{"formula": "GdKTe4", "sg": "P4/nbm", "xc": "LDA+U", "cell volume per atom [A^3/atom]": 32, "experiment": "volume = 33.85 Å³/atom (diffraction)"}
{"formula": "Pt6FeMn2Mg3", "sg": "Cmmm", "xc": "DFT-PBEsol", "remark": "not the ground state; doubtful: it relaxed to a cell whose proportions differ from the given one's by over 8%", "cell volume per atom [A^3/atom]": 15}
{"formula": "Hf2Sc2O7", "sg": "Fd-3m", "xc": "r²SCAN+D3(BJ)", "cell volume per atom [A^3/atom]": 12}
{"formula": "Cu3Ag4RbF12", "sg": "Im-3", "xc": "DFT-r2SCAN", "cell volume per atom [A^3/atom]": 15}